rhombohedral YScN₂ (R-3m) / DFT (r2SCAN) / high-frequency dielectric constant: 10.0 / ionic contribution to the dielectric constant: 54.5 / refractive index: 3.17 / birefringence magnitude: 0.029 / below-gap reflectance: 0.271 / electronic part of the polarisability (α_el): 9.32 Å³ per formula unit
orthorhombic Lu₂Cu₂O₅ (Pna2₁) / hybrid DFT (HSE06) / high-frequency dielectric constant: 4.06 / refractive index: 2.01 / birefringence magnitude: 0.105 / below-gap reflectance: 0.113 / electronic part of the polarisability (α_el): 13.5 Å³ per formula unit
tetragonal SrHfN₂ (P4/nmm) / hybrid DFT (HSE06) / high-frequency dielectric constant: 5.59 / refractive index: 2.36 / birefringence magnitude: 0.042 / below-gap reflectance: 0.164 / electronic part of the polarisability (α_el): 9.62 Å³ per formula unit
orthorhombic Y₅Mo₂O₁₂ (Pmn2₁) / r2SCAN+U and HSE06 / high-frequency dielectric constant: 4.45 / ionic contribution to the dielectric constant: 11.2 / refractive index: 2.11 / birefringence magnitude: 0.319 / below-gap reflectance: 0.127 / electronic part of the polarisability (α_el): 32.2 Å³ per formula unit
β-LiGaO₂, using r2SCAN+D4 cell and atomic positions / DFT (r2SCAN) / high-frequency dielectric constant: 3.11; vs measured: electronic permittivity = 3.02 (along c, by spectroscopic ellipsometry)
tetragonal BaMg₂V₂O₈ (I4₁/acd) / DFT (r2SCAN) / high-frequency dielectric constant: 3.63 / ionic contribution to the dielectric constant: 8.42 / refractive index: 1.90 / birefringence magnitude: 0.049 / below-gap reflectance: 0.097 / electronic part of the polarisability (α_el): 18.2 Å³ per formula unit
orthorhombic Sr₃CaSe₄ (Cmmm) / hybrid DFT (HSE06) / high-frequency dielectric constant: 4.73 / refractive index: 2.17 / birefringence magnitude: 0.001 / below-gap reflectance: 0.137 / electronic part of the polarisability (α_el): 31.0 Å³ per formula unit
tetragonal Cs₂MnF₅ (P4/mmm) / r2SCAN+U and HSE06 / high-frequency dielectric constant: 2.09 / ionic contribution to the dielectric constant: 3.54 / refractive index: 1.45 / birefringence magnitude: 0.012 / below-gap reflectance: 0.033 / electronic part of the polarisability (α_el): 11.1 Å³ per formula unit